Formula; Space group; System; Theory; Remark; Result; lab value
SrHI; P4/nmm; -; r2SCAN+rVV10; -; theoretical Eg^dir 3.70 eV; -
WIr3; Pm-3m; -; PBE; -; magnetic moment 0.00 μB per atom; -
KNbTe2; P-6m2; -; r2SCAN+rVV10; -; "calculated density 5.76 g/cc; E_coh per atom 3.95 eV atom⁻¹"; -
L12 TiCo3; Pm-3m; -; r2SCAN; -; "calculated density 8.08 g/cc; E_coh per atom 4.88 eV atom⁻¹; electronic density of states at the Fermi level N(EF) 0.85 per eV per atom"; -
Ag2FeGaTe4; P-4m2; -; r2SCAN+rVV10; -; "calculated density 5.98 g/cc; E_coh per atom 3.18 eV atom⁻¹"; -
Ni5O6; P4/mmm; -; r2SCAN+U; -; "calculated density 6.16 g/cc; electronic density of states at the Fermi level N(EF) 0.402 per eV per atom"; -
Ta9Ni2Os4C5; I4/mmm; -; r2SCAN; -; magnetic moment 0.00 μB per atom; -
Al2SeS; -; two-dimensional (2D) nanosheet; PBEsol; -; wavenumber of the lowest-lying optical phonon at the Brillouin zone centre (negative if imaginary) 69.01 cm^-1; -
Zr2CB; P-3m1; -; PBEsol; without LO-TO splitting; highest phonon wavenumber at q = 0 (without LO–TO splitting) 540 cm^-1; -
CaPtZn2Ge; I4mm; -; r2SCAN; -; ΔHf -0.62 eV atom⁻¹; -
InGaSeTe; R3m; sheet, 2 layers; PET-OMAD-S+D3(BJ) (machine-learned potential); -; cleavage energy 0.51 J/m2; -
Li2SnO3; C2/m; -; HSE06; -; theoretical band gap Eg 5.19 eV; -
Cs2KIrBr6; Fm-3m; element: Cs; r2SCAN; -; r²SCAN minimum phonon wavenumber (q = 0 optical modes and cell-doubling modes) 11 cm^-1; -
ZrO2; P42/nmc; -; r2SCANh; -; theoretical band gap Eg 5.51 eV; band gap 5.8 eV (tetragonal)
α-GeS; -; two-dimensional (2D) nanosheet, 2-layer slab; LDA; -; cleavage energy 0.59 J/m2; -
SrMn4O5; C2/c; -; r2SCAN+U; -; "maximum magnetic moment on an individual atom 3.98 μ_B; volume magnetization μ0M 0.00 T; energy of the lowest non-ferromagnetic order relative to the ferromagnetic state -105 meV per magnetic atom"; -
K2FeCl5; C2/c; -; r2SCAN+rVV10; -; "calculated density 2.42 g/cc; energy above the convex hull of competing phases 78 meV atom⁻¹; E_coh per atom 3.35 eV atom⁻¹"; -
imiterite (Ag2HgS2); P21/c; -; r2SCAN; -; "calculated density 7.69 g/cc; energy above the convex hull of competing phases 7 meV atom⁻¹; E_coh per atom 2.59 eV atom⁻¹"; density 7.846 g/cm³ (imiterite, calculated from cell, X-ray)
NaAuSe; Pmma; -; r2SCAN; -; magnetic moment 0.00 μB per atom; -
Zr5BeSn3; P63/mcm; -; r2SCAN; -; ΔHf -0.62 eV atom⁻¹; -
Cd3SSe2; P-3m1; neutral sulfur vacancy defect, 24-atom host supercell; PBE+D3(BJ); -; average DOS within approximately ±0.4 eV of the Fermi level 0.143 states/eV per atom; -
BN; F-43m; +3% uniaxial strain along [110]; HSE06@PBE; -; theoretical Eg^dir 10.04 eV; BN (hexagonal (layered), P63/mmc): smallest direct gap 6.42 eV (film, 300 K, photocurrent excitation spectroscopy)
CsAsTeO6; Imma; -; r2SCAN; -; magnetic moment 0.00 μB per atom; -
BAsO3; Pc; -; r2SCAN; -; "calculated density 3.08 g/cc; energy above the convex hull of competing phases 52 meV atom⁻¹; E_coh per atom 5.37 eV atom⁻¹"; -
SrCl2; -; (010) film, about 13 Å thick, with I for the outermost Cl; PBEsol; -; ionisation energy 6.67 eV; -
RhNbO4; I-4m2; -; vdW-DF-cx; -; mean atomic volume 12.4 Å³/atom; -
ZnCrO4; Cmcm; -; r2SCAN; -; "electron Fröhlich coupling constant α 3.33; large-polaron binding energy Ep (electrons) 181.5 meV; hole Fröhlich coupling constant α 2.58; large-polaron binding energy Ep (holes) 137.9 meV"; -
GaOs2O6; P21/c; -; r2SCAN; -; "calculated density 9.62 g/cc; E_coh per atom 5.35 eV atom⁻¹; electronic density of states at the Fermi level N(EF) 0.425 per eV per atom"; -
rock-salt RbCl; Fm-3m; at 0.5 GPa; PBE; doubtful; "orientation-averaged linear thermal expansion coefficient αL(300 K) 34.69 10⁻⁶/K; Grüneisen parameter at room temperature 1.562"; "RbCl (NaCl structure, Fm-3m) at ambient pressure: Grüneisen parameter 1.57 (298 K, thermal expansion data); RbCl (NaCl type, Fm-3m) at ambient pressure: linear thermal expansion coefficient 36 10⁻⁶/K"
InHf2SbO8; C2/m; -; r2SCAN; -; "hydrogenic acceptor binding energy 172.66 meV; effective acceptor Bohr radius aA 2.7 Å; donor level depth EC − ED (hydrogenic model) 23.38 meV; aB* of a hydrogen-like donor 18.0 Å; static dielectric constant for point-charge screening 16.9"; -
Cr3V2O10; P21/c; -; r2SCAN+U; -; "calculated density 4.73 g/cc; energy above the convex hull of competing phases 38 meV atom⁻¹; electronic density of states at the Fermi level N(EF) 0.14 per eV per atom"; -
BaUO3Br; I4mm; -; r2SCAN+rVV10; the magnetic order is undecided; magnetic moment 0.17 μB per atom; -